Reported measurements

Task: give the experimental result for Mn2O3 (cubic bixbyite, Ia-3, 80 atoms per cell, 375 K).
Answer: unit cell volume 835.4 Å³, or 10.44 Å³ per atom

Q: What unit cell volume has been measured for Zr3Al2 (tetragonal, P42/mnm, 20 atoms per cell)?
A: 409.8 Å³, or 20.49 Å³ per atom.

Task: give the experimental result for V3Sb2 (R-3m, hexagonal axes, 30 atoms per cell, 295 K, powder XRD).
Answer: unit cell volume 543.4 Å³, or 18.11 Å³ per atom

Q: What unit cell volume has been measured for DyInAu2 (Fm-3m, 16 atoms per cell)?
A: 326.4 Å³, or 20.40 Å³ per atom.

Task: give the experimental result for Be (β (A2), Im-3m, 2 atoms per cell, 1523 K).
Answer: unit cell volume 16.56 Å³, or 8.28 Å³ per atom

Q: What unit cell volume has been measured for KCoH3C3O6 (P6322, 28 atoms per cell, 110 K, diffraction)?
A: 359.1 Å³, or 12.83 Å³ per atom.

Task: give the experimental result for AmBr3 (Cmcm, Z = 4, powder, Debye-Scherrer X-ray diffraction).
Answer: unit cell volume 470.5 Å³, or 29.41 Å³ per atom

Q: What unit cell volume has been measured for YNi2B2C (I4/mmm, 12 atoms per cell, 100 K)?
A: 131.3 Å³, or 10.94 Å³ per atom.

Q: What unit cell volume has been measured for LiAlTe2 (I-42d, 16 atoms per cell)?
A: 471.6 Å³, or 29.47 Å³ per atom.

Q: What unit cell volume has been measured for NaNO3 (R-3c, hexagonal axes, 30 atoms per cell, diffraction)?
A: 373.5 Å³, or 12.45 Å³ per atom.

Q: What unit cell volume has been measured for In3Pd2 (D5_13 type, P-3m1, Z = 1)?
A: 97.74 Å³, or 19.55 Å³ per atom.

Task: give the experimental result for Cs3CdBr5 (I4/mcm, 36 atoms per cell, diffraction).
Answer: unit cell volume 1451 Å³, or 40.29 Å³ per atom

Task: give the experimental result for CuBi2O4 (I4, Z = 4, diffraction).
Answer: unit cell volume 418.4 Å³, or 14.94 Å³ per atom

Task: give the experimental result for SiC (6H, P63mc, Z = 6, single crystal).
Answer: unit cell volume 123.1 Å³, or 10.26 Å³ per atom

Task: give the experimental result for Rb2SnCl6 (Fm-3m, 36 atoms per cell, single crystal, 105 K, single-crystal X-ray diffraction).
Answer: unit cell volume 1006 Å³, or 27.94 Å³ per atom

Task: give the experimental result for CdIn2S4 (spinel, Fd-3m, 56 atoms per cell).
Answer: unit cell volume 1259 Å³, or 22.48 Å³ per atom

Task: give the experimental result for CsNiF3 (6L hexagonal perovskite, P63/mmc, Z = 6, metastable high-pressure form II).
Answer: unit cell volume 461.2 Å³, or 15.37 Å³ per atom

Q: What unit cell volume has been measured for Cs3Sb (cubic, Fm-3m, Z = 4)?
A: 763.6 Å³, or 47.72 Å³ per atom.

Q: What unit cell volume has been measured for Ce6Ni6P17 (I-43m, Z = 2, 295 K, powder X-ray diffraction)?
A: 1035 Å³, or 17.84 Å³ per atom.

Q: What unit cell volume has been measured for Ca5(PO4)3Cl (chlorapatite, hexagonal, P63/m, 42 atoms per cell)?
A: 544.2 Å³, or 12.96 Å³ per atom.

Q: What unit cell volume has been measured for GdSb (Fm-3m, Z = 4)?
A: 240.6 Å³, or 30.08 Å³ per atom.

Task: give the experimental result for MgCa2Si2O7 (åkermanite, P-421m, 24 atoms per cell).
Answer: unit cell volume 307.9 Å³, or 12.83 Å³ per atom

Task: give the experimental result for GdBi (Fm-3m, Z = 4).
Answer: unit cell volume 250 Å³, or 31.26 Å³ per atom

Task: give the experimental result for Nd3TaO7 (Pnma, Z = 4, diffraction).
Answer: unit cell volume 626.6 Å³, or 14.24 Å³ per atom